DFT results

VWN (P4/nmm)
functional: DFT-PBEsol
bulk modulus B: 325 GPa

Cs₂V₄O₁₁ (No. 12), no spin
functional: r²SCAN+U
heat of formation: -2.4 eV per atom

SnS containing 10^19.55 Na atoms/cm³, grown at 300 °C and anion richness 1 (0 = anion-poor, 1 = anion-rich)
functional: VASP (PBEsol with hybrid band edges)
log₁₀ of the hole density in cm⁻³: 19.55
log10 of the compensating charge density in e/cm³: 12.5
dopant supersaturation: -0.0415 eV

RbNaCdTe₂ (No. 119)
functional: DD-RSH-CAM with spin-orbit coupling
theoretical VBM–CBM gap: 2.3 eV

Y₂Ti₃O₉ (No. 165)
functional: DFT-HSE06
theoretical direct band gap: 4.12 eV

Ga2Se5 (P21)
functional: r²SCAN+D4
theoretical VBM–CBM gap: 1.3 eV

B2NP (P3m1), +1.6% uniaxial strain along [1-100]
functional: HSE06@PBE
theoretical E_g^dir: 1.647 eV

CaSc2S4 (P21/m), temperature: 300
functional: Boltzmann equation in PET-MAD, on a structure that the potential relaxed and DFT didn't
Tr(κ_L)/3 at 300 K (BTE, ML interatomic potential): 4.48 W/(m·K)
MLIP-BTE lattice thermal conductivity κ_L in the best-conducting direction at 300 K: 7.54 W/(m·K)
κ_L along the lowest-κ direction at 300 K (MLIP, BTE): 2.08 W/(m·K)
MLIP-based Boltzmann-transport lattice thermal conductivity anisotropy (highest/lowest direction) at 300 K: 3.62
average isotopically pure lattice thermal conductivity at 300 K (BTE, machine-learning potential): 4.52 W/(m·K)
mode-averaged relative phonon linewidth ⟨Γ/ω⟩ (MLFF + BTE, 300 K): 1.3 %

MgVO(PO₄) (No. 15)
functional: DFT-r2SCAN
ρ: 3.53 g/cm³
energy relative to competing phases: 19 meV/atom
atomization energy per atom: 5.71 eV per atom

LiDyTi2O6 (R3)
functional: DFT-HSE06
remark: 4f levels left out
theoretical VBM–CBM gap: 4.8 eV

ordered Zr₀.₅Ti₀.₅H (No. 47), -2% biaxial strain in the (010) plane
functional: DFT-PBEsol
mean density of states in a window of roughly ±0.2 eV centred on E_F: 0.596 states/eV per atom
average electron speed at the Fermi level: 2.842 10⁵ m/s
energy difference ΔE with respect to the unstrained lattice: 6.822 meV/atom
average in-plane stress (tensile positive): -4.610 GPa

B1 SrTe, -1.2% biaxial strain in the (110) plane
functional: GW (G0W0@PBE)
theoretical E_g^dir: 3.450 eV
experimental value: unstrained SrTe (Fm-3m): smallest direct gap 3.6 eV (optical spectroscopy)

delafossite CuFeO₂ (No. 166)
functional: PBE+U
maximum local magnetic moment: 3.89 μB
μ_0M: 0.00 T
energy of the lowest non-ferromagnetic order relative to the ferromagnetic state: -42 meV per magnetic atom
experimental value: ordered moment 4.4 μB (delafosite, for Fe), saturation moment per atom 1.25 μB (delafossite, rhombohedral, powder, in a saturating field, 8 K, pulsed-field magnetization)

Bi₂O₂Se (No. 139), -2.4% uniaxial strain along [001]
functional: DFT-PBEsol
lowest ω_opt(Γ) (< 0 if imaginary): 56.76 cm-1

HI (Cmc21)
functional: the Bethe-Salpeter equation (on r²SCAN's bands)
E_b^BSE (lowest singlet exciton): 1.433 eV
energy of the first bright exciton relative to the lowest singlet exciton: 262 meV
total oscillator strength density of the lowest-lying bright exciton: 0.92 per nm³
oscillator strength of the first bright exciton along its strongest polarization direction: 2.8 per nm³
exciton singlet–triplet splitting: 638.3 meV

RbTa(PO₄)₂ (No. 15), temperature: 300
functional: DFT-r2SCAN
MFP below which phonons contribute 50% of κ_lat at 300 K (r²SCAN, BTE): 1.4 nm

AcBe2F7 (R-3)
functional: r²SCAN+rVV10
V/N: 12 Å^3/atom

SrZn₂Sb₂ (No. 164), +1.5% biaxial strain in the (0001) plane
functional: DFT-PBEsol
V/N: 27 Å^3/atom
experimental value: unstrained SrZn2Sb2 (P-3m1): volume 27.06 Å³/atom (diffraction)

BP₃N₆ (No. 2)
functional: DFT-PBE
heat of formation: -0.4 eV per atom

Rb₂LiAlF₆ (No. 139)
functional: DFT-HSE06
theoretical direct band gap: 9.36 eV

gray tin (Sn), +1.5% biaxial strain in the (001) plane
functional: DFT-PBE
mean density of states in a window of roughly ±0.2 eV centred on E_F: 0.098 states/eV per atom
energy difference ΔE with respect to the unstrained lattice: 2.592 meV/atom
average in-plane stress (tensile positive): 0.764 GPa

Ge3Si (P-4m2)
functional: vdW-DF-cx
V/N: 23 Å^3/atom

tetragonal GeP
functional: DFT-r2SCAN
r2SCAN resistivity of a square wire of width 8 nm at 300 K: 15.1 uOhm cm

PtGa₂Cl₆ (No. 225)
functional: rev-vdW-DF2
ρ: 4.15 g/cm³
energy relative to competing phases: 319 meV/atom